Computed values

According to DFT-r2SCAN, ZnHg2SeTe2 (#44) (-2.4% uniaxial strain along [100]) has a unit cell dimension a of 4.308 Å, a b-axis length of 4.451 Å, a lattice parameter c of 19.20 Å, a ρ of 7.221 g cm⁻³, a mean nearest-neighbour distance of 2.666 Å and a shortest center-to-vertex distance in the Se coordination polyhedron of 2.512 Å.
At the DFT-PBEsol level, SnSi5 (#44) (-4.5% uniaxial strain along [001]) shows a unit cell dimension a of 4.017 Å, a b-axis length of 12.05 Å, a lattice parameter c of 5.367 Å, a ρ of 3.313 g cm⁻³, a mean nearest-neighbour distance of 2.369 Å and a shortest center-to-vertex distance in the Sn coordination polyhedron of 2.530 Å.
According to DFT-r2SCAN, MoZr5 (#12) (+1.2% biaxial strain in the (001) plane) has a unit cell dimension a of 11.23 Å, a b-axis length of 3.454 Å, a lattice parameter c of 7.299 Å, a ρ of 6.912 g cm⁻³, a mean nearest-neighbour distance of 2.894 Å and a shortest center-to-vertex distance in the Zr coordination polyhedron of 2.814 Å.
At the DFT-r2SCAN level, CaNi4Sn2 (I4/mcm) shows a unit cell dimension a of 7.648 Å, a lattice parameter c of 7.779 Å, a ρ of 7.478 g cm⁻³, a mean nearest-neighbour distance of 2.589 Å and a shortest interatomic distance d_min of 2.505 Å.
According to DFT-r2SCAN, Al-site Si (Si_Al) (site 1 of 3) in Al4Pt3IrCa2 (#21) (1 in 12) has a unit cell dimension a of 5.994 Å, a b-axis length of 5.999 Å, a lattice parameter c of 10.19 Å, a doped-site bond distance d_avg, averaged over the 4 nearest neighbours of 2.448 Å and a relative change in mean atomic volume of -0.500 %.
At the DFT-r2SCAN level, Ti-site In (In_Ti) in C15 Co2Ti (1 in 8) shows a unit cell dimension a of 6.605 Å, a doped-site bond distance d_avg, averaged over the 16 nearest neighbours of 2.806 Å and a relative change in mean atomic volume of 1.206 %.
According to DFT-r2SCAN, SrFeN2 (Cmce) (+0.75% biaxial strain in the (100) plane) has a unit cell dimension a of 5.489 Å, a b-axis length of 11.05 Å, a lattice parameter c of 7.411 Å, a ρ of 5.065 g cm⁻³, a mean nearest-neighbour distance of 1.958 Å and a shortest center-to-vertex distance in the Fe coordination polyhedron of 1.739 Å.
According to DFT-r2SCAN, GeNb2SiSb2 (#115) has a unit cell dimension a of 3.691 Å, a lattice parameter c of 8.233 Å, a ρ of 7.848 g cm⁻³, a mean nearest-neighbour distance of 2.730 Å and a Si–neighbour distance averaged over the 8 closest atoms of 2.663 Å.
At the DFT (LDA) level, K2EuGeSe5 (P21/c) shows a unit cell dimension a of 11.559 Å, a b-axis length of 9.681 Å, a lattice parameter c of 8.549 Å and an interaxial angle β of 89.45 deg.
At the DFT-PBEsol level, B2PAs (#8) (under +1.2% of biaxial strain in the (10-10) plane ({211} on the underlying cubic axes)) shows a unit cell dimension a of 5.674 Å, a b-axis length of 3.327 Å and a lattice parameter c of 5.751 Å.
Measurements on Bi2Mg2Ca (P-3m1) find a = 4.733, c = 7.678 Å (CaAl2Si2 type, trigonal, 300 K, neutron powder diffraction). According to BLYP, Bi2Mg2Ca (#164) has a unit cell dimension a of 4.841 Å and a lattice parameter c of 7.882 Å.
Experiment gives Fe2BaP4O14 (C2/c) a = 10.586, b = 10.463, c = 9.685 Å (single crystal, 298 K, single-crystal X-ray diffraction, on the paper's own axes). According to DFT-PBEsol, Fe2BaP4O14 (#15) (remark: not the ground state) has a unit cell dimension a of 10.62 Å, a b-axis length of 10.48 Å, a lattice parameter c of 9.752 Å, a ρ of 3.747 g cm⁻³, a mean nearest-neighbour distance of 1.634 Å and a ∠(a, c) of the conventional cell of 103.1 deg.
Experimentally, TaTlS3 (Pnma) has a = 9.228, b = 3.503, c = 14.209 Å (diffraction, on the paper's own axes). According to BLYP, TaTlS3 (#62) has a unit cell dimension a of 9.843 Å, a b-axis length of 3.605 Å and a lattice parameter c of 15.376 Å.
At the DFT-PBEsol level, Pt4ScCa3 (#123) shows a unit cell dimension a of 3.330 Å, a lattice parameter c of 14.05 Å, a ρ of 10.07 g cm⁻³ and a mean nearest-neighbour distance of 2.884 Å.
At the DFT-r2SCAN level, Al2Ag2STeSe2 (#5) (-1% biaxial strain in the (001) plane) shows a unit cell dimension a of 12.27 Å, a b-axis length of 5.947 Å, a lattice parameter c of 6.123 Å, a ρ of 4.894 g cm⁻³, a mean nearest-neighbour distance of 2.410 Å and a shortest center-to-vertex distance in the Ag coordination polyhedron of 2.543 Å.
When Co7Nb2 (C2/m) is measured, a = 4.587, b = 8.151, c = 6.222 Å (synchrotron powder X-ray diffraction, on the paper's own axes). At the DFT-PBEsol level, Co7Nb2 (#12) (+1.6% biaxial strain in the (100) plane) shows a unit cell dimension a of 4.446 Å, a b-axis length of 8.087 Å, a lattice parameter c of 6.169 Å, a ρ of 9.467 g cm⁻³, a mean nearest-neighbour distance of 2.344 Å and a shortest center-to-vertex distance in the Co coordination polyhedron of 2.223 Å.
According to r2SCAN+D3(BJ), PdF5 (#15) has a unit cell dimension a of 9.259 Å, a b-axis length of 4.825 Å and a lattice parameter c of 7.029 Å.
At the DFT-r2SCAN level, CuAg3Br8 (#166) (at 4 GPa) shows a unit cell dimension a of 9.185 Å, a lattice parameter c of 11.66 Å, a ρ of 6.003 g cm⁻³, a mean nearest-neighbour distance of 2.542 Å, a shortest center-to-vertex distance in the Br coordination polyhedron of 2.470 Å and a maximum first-shell bond length around bromine of 2.665 Å.
At the DFT-r2SCAN level, HfIrCo4 (F-43m) shows a unit cell dimension a of 6.734 Å, a ρ of 13.19 g cm⁻³ and a mean nearest-neighbour distance of 2.516 Å.
At the DFT-r2SCAN level, Al2In4P5As (#25) shows a unit cell dimension a of 4.089 Å, a b-axis length of 4.089 Å and a lattice parameter c of 17.40 Å.
At the DFT-r2SCAN level, Zr6CN5 (C2/m) (+2% uniaxial strain along [010]) shows a unit cell dimension a of 5.621 Å, a b-axis length of 9.975 Å, a lattice parameter c of 5.626 Å, a ρ of 7.040 g cm⁻³, a mean nearest-neighbour distance of 2.290 Å and a shortest center-to-vertex distance in the Zr coordination polyhedron of 2.268 Å.
According to DFT-r2SCAN, O-site N (N_O) in HfO2 (#60) (1 in 16) has a unit cell dimension a of 4.904 Å, a b-axis length of 5.775 Å, a lattice parameter c of 5.247 Å, a doped-site bond distance d_avg, averaged over the 3 nearest neighbours of 2.145 Å and a relative change in mean atomic volume of 1.061 %.
According to r2SCAN+D3(BJ), Br substituting for S (next to 2 Mo and 1 Ta) in Ta2NbMoS8 (Pmm2) (1 in 16) has a unit cell dimension a of 3.300 Å, a b-axis length of 12.32 Å, a lattice parameter c of 5.718 Å, a doped-site bond distance d_avg, averaged over the 3 nearest neighbours of 2.624 Å and a relative change in mean atomic volume of 1.133 %.
According to DFT-r2SCAN, RuPb2 (I4/mcm) (at 4.5 GPa) has a unit cell dimension a of 6.558 Å, a lattice parameter c of 5.846 Å, a ρ of 13.62 g cm⁻³, a mean nearest-neighbour distance of 2.851 Å, a shortest center-to-vertex distance in the Ru coordination polyhedron of 2.851 Å and a maximum first-shell bond length around ruthenium of 2.923 Å.